Calculated properties

Crystal, Symmetry, Case, Functional, Result, expt.
cubic Pd6InSn, No. 225, -, r2SCAN meta-GGA, density of states within about 0.2 eV of the Fermi level 0.587 states/eV per atom, -
Ga4N2PSb, Cm, -, DFT-LDA, density of states within about 0.2 eV of the Fermi level 0.259 states/eV per atom, -
Ca2MgRhO6, R-3, -, GGA-PBEsol, density of states within about 0.2 eV of the Fermi level 0.496 states/eV per atom; spin polarisation near the Fermi level 3.24 %; largest spin moment on one atom 1.062 μB, -
orthorhombic Zr2Ti2Au, No. 65, -, SOGGA, density of states within about 0.2 eV of the Fermi level 1.059 states/eV per atom, -
orthorhombic TiWB2, No. 26, "(010) face, 9.0 Å thick film", rev-vdW-DF2, density of states within about 0.2 eV of the Fermi level 0.515 states/eV per atom, -
rhombohedral In5N2P2As, No. 160, +2.4% (0001) biaxial strain, HSE06 hybrid DFT, "density of states within about 0.2 eV of the Fermi level 0.052 states/eV per atom; energy relative to the unstrained cell 11.10 meV/atom; mean in-plane stress, positive in tension 3.302 GPa", -
tetragonal CaPd2Ag4, No. 139, -, SOGGA, density of states within about 0.2 eV of the Fermi level 0.329 states/eV per atom; shear modulus (Hill average) 35.27 GPa; Young's modulus (Hill average) 95.79 GPa; elastic constant C11 146.7 GPa; elastic constant C12 112.2 GPa; elastic constant C13 73.13 GPa, -
cubic Mn3Pt, No. 221, "(110) plane strained biaxially by +3%, remaining dimensions unchanged", HSE06 hybrid DFT, density of states within about 0.2 eV of the Fermi level 0.351 states/eV per atom; spin polarisation near the Fermi level -32.10 %; largest spin moment on one atom 3.903 μB, "Mn3Pt (Pm-3m): ordered moment 3 μB (for Mn, give or take 0.3, at 77 K, by neutron diffraction, on a powder)"
cubic TiNi4Ag, No. 216, at 10 GPa, r2SCAN meta-GGA, density of states within about 0.2 eV of the Fermi level 0.598 states/eV per atom, -
orthorhombic ZrB (zirconium monoboride), No. 62, -, mBEEF, density of states within about 0.2 eV of the Fermi level 0.588 states/eV per atom, -
orthorhombic TaRh2, No. 63, "(010) plane strained biaxially by -3.6%, remaining dimensions unchanged", r2SCAN meta-GGA, "density of states within about 0.2 eV of the Fermi level 0.597 states/eV per atom; energy relative to the unstrained cell 80.80 meV/atom; mean in-plane stress, positive in tension -26.25 GPa", -
Pt2AgGa2, P4/mbm, "(100) surface, 3.7 Å film", optB88-vdW, density of states within about 0.2 eV of the Fermi level 0.483 states/eV per atom, -